Q: What does r²SCAN give for L10 NiZn in P4/mmm (wavelength: 633, thickness: 10)?
A: The minimum plasma frequency over polarization directions is 5.31 eV, the reflectance at 633 nm is 61 %, the −ε′/ε″ (633 nm) is 0.59, the CIELAB lightness is 78, the a* (+ red, − green) is 1 and the CIE 1976 colour parameter b* is 17.

Q: What does HSE give for BiSbO2I2 in P4mm?
A: The calculated lowest direct bandgap is 2.40 eV.

Q: What does GGA-PBEsol give for Al5MoAgTi in P4/mmm?
A: The DOS near E_F (about ±0.2 eV) is 0.530 states/eV per atom, the electron spin polarization in an energy window around E_F is 2.96 %, the G_VRH is 77.07 GPa, the Young's modulus (Voigt–Reuss–Hill average) is 192.7 GPa, the elastic constant C11 is 207.8 GPa and the elastic constant C12 is 92.31 GPa.

Task: estimate the r²SCAN result for TaMn4S8 in P3m1.
Answer: maximum on-site magnetic moment 3.84 μB, μ_0M 0.00 T and modulus of the electron spin polarization P(E_F) 0.0 %

Task: estimate the r2SCAN+U result for CrVP2O8F2 in P-1.
Answer: cell volume per atom 11.7 Å^3/atom

Task: estimate the a Pourbaix diagram (r2SCAN+U, with tabulated energies of ions and oxides) result for Nb2Mn2O9 in P1.
Answer: maximum fraction of atoms other than O and H dissolved or released as gas at pH 0 between 1.23 and 1.8 V 50 % and largest thermodynamic driving force for aqueous decomposition at pH 0 over the 1.23 to 1.8 V potential window 0.14 eV atom⁻¹

Task: estimate the HSE result for DyTlF4 in P4/mmm (remark: 4f levels left out).
Answer: calculated E_gap 4.32 eV

Q: What does SCAN give for ScInN2 in P4/nmm?
A: The orientationally averaged effective hole mass (harmonic average) is 0.502 m₀.

Task: estimate the HSE result for TlCuS in Pnma.
Answer: calculated E_gap 0.68 eV

Q: What does r2SCAN+rVV10 give for LaKSiSe4 in P21?
A: The electron density-of-states effective mass is 2.23 m₀, the effective electron mass m_n* in the direction of lowest mass is 0.76 m₀, the effective electron mass m_n* in the direction of largest mass is 7.93 m₀, the energy separation to the next conduction band at the CBM is 0.43 eV, the hole DOS mass is 1.95 m₀ and the minimum eigenvalue of the hole effective-mass tensor is 0.25 m₀.

Q: What does GGA-PBE give for LaHg2 in P6/mmm (-3% biaxial strain in the (0001) plane)?
A: The DOS near E_F (about ±0.2 eV) is 0.878 states/eV per atom, the average v_F is 4.210 10⁵ m/s, the energy difference ΔE with respect to the unstrained lattice is 18.87 meV per atom and the mean in-plane normal stress in the tension-positive convention is -3.765 GPa.

Task: estimate the r²SCAN result for BiCa in P4/mmm.
Answer: cell volume per atom 30.7 Å^3/atom

Q: What does r²SCAN give for TaHfCAs in P-3m1?
A: The cell volume per atom is 14.9 Å^3/atom.

Task: estimate the MACE-MPA-0 (machine-learned potential) result for PdTiSi in P4/nmm.
Answer: cell volume per atom 15.6 Å^3/atom

Q: What does GGA-PBE give for the (11-20) ordered Sn0.25Si0.75 surface in P3m1 (H-terminated 4.1 Å slab)?
A: The VBM depth below vacuum is 5.50 eV.

Task: estimate the optB86b-vdW result for BeLi4N2 in Immm.
Answer: magnetic moment 0.00 μB per atom